Calculated properties

r²SCAN+U predicts that rhombohedral CoO (No. 166) has a formation energy per atom of -1.23 eV per atom. Experimentally, CoO (Fm-3m) has a formation enthalpy of -237.9 kJ/mol.
PET-OMAD-S (machine-learned potential) gives Cd3Zn3S5Se (P3m1) a formation energy per atom of -0.68 eV per atom.
r²SCAN predicts that trigonal TaGeSi (No. 153) has a formation energy per atom of -0.30 eV per atom.
r²SCAN gives tetragonal PdIr4La6 (No. 121) a formation energy per atom of -0.71 eV per atom.
PBE0 predicts that orthorhombic ScSmO3 (No. 62) has a formation energy per atom of -3.69 eV per atom.
GGA-PBEsol gives trigonal Bi8Pt4PdNi3 (No. 164) a formation energy per atom of -0.19 eV per atom.
r²SCAN gives ThCr2Si2-type Co2LaSi2 a formation energy per atom of -0.65 eV per atom.
r²SCAN gives rhombohedral IrNiBaRbO6 (No. 166) a formation energy per atom of -1.54 eV per atom.
PET-OMat-S (machine-learned potential) gives cubic AlCa3 (No. 221) a formation energy per atom of -0.04 eV per atom.
r²SCAN+rVV10 predicts that tetragonal PaBa2SbS6 (No. 123) has a formation energy per atom of -1.68 eV per atom.
r²SCAN+rVV10 predicts that Sr2ZnAs2 (Ibam) has a formation energy per atom of -1.16 eV per atom.
r²SCAN predicts that tetragonal Ir5Sc4Y (No. 123) has a formation energy per atom of -1.05 eV per atom.
SOGGA11 predicts that orthorhombic In6PAs5 (No. 21) has a formation energy per atom of -0.17 eV per atom.
r²SCAN+U predicts that hollandite TiO2 (No. 87) has a formation energy per atom of -3.24 eV per atom. Experimentally, TiO2 (P42/mnm) has a formation enthalpy of -943.9 kJ/mol (298 K, CODATA review of thermochemical data).
r²SCAN predicts that tetragonal Ni4Ti4Ge7 (No. 139) has a formation energy per atom of -0.52 eV per atom.
RPA@r²SCAN gives trigonal Pt2SSe2Te (No. 156) a formation energy per atom of -0.37 eV per atom.
r²SCAN predicts that LaZn2GaAl (Imm2) has a formation energy per atom of -0.54 eV per atom.
GGA-PBEsol gives orthorhombic Ni5Cu5Mn2 (No. 25) (superlattice with a 1 + 1 repeat) (remark: not the ground state) a formation energy per atom of 0.07 eV per atom.
r²SCAN+rVV10 predicts that monoclinic C7H6ClN3 (No. 14) has a formation energy per atom of 0.02 eV per atom.
r²SCAN+rVV10 predicts that orthorhombic CuLaCaTe3 (No. 63) has a formation energy per atom of -1.39 eV per atom.
r²SCAN predicts that cubic AlFeMnW (No. 216) has a formation energy per atom of -0.09 eV per atom.
r²SCAN+U+rVV10 predicts that Cu3SnO4 (C2/m) has a formation energy per atom of -1.13 eV per atom.
r²SCAN gives BaCu8As4 (I4/m) a formation energy per atom of -0.27 eV per atom.
r²SCAN gives orthorhombic WNbTa14 (No. 65) a formation energy per atom of -0.01 eV per atom.
RPBE predicts that monoclinic H3PO4 (No. 14) (remark: it relaxed far from the starting structure) has a formation energy per atom of -1.40 eV per atom. Experimentally, it has a formation enthalpy of -1284.4 kJ/mol (298 K).
r²SCAN+rVV10 predicts that Ba2RhZn (P63/mmc) has a formation energy per atom of -0.32 eV per atom.
r²SCAN gives orthorhombic Zn5NiLa2 (No. 63) a formation energy per atom of -0.32 eV per atom.
HSE gives tetragonal In8CoLa2 (No. 123) a formation energy per atom of -0.38 eV per atom.
r²SCAN+U predicts that tetragonal V2ZnO4 (No. 88) has a formation energy per atom of -2.34 eV per atom.
r²SCAN gives a substitutionally disordered alloy of Mg0.5Cd0.5SiAs2 (No. 122) a formation energy per atom of -0.31 eV per atom.
rVV10 gives Ge3Te4 (R-3m) a formation energy per atom of -0.05 eV per atom.
r²SCAN+rVV10 predicts that hexagonal TiTe2 (No. 186) has a formation energy per atom of -0.82 eV per atom. As measured, TiTe2 (P-3m1) has a formation enthalpy of -0.736 eV/atom.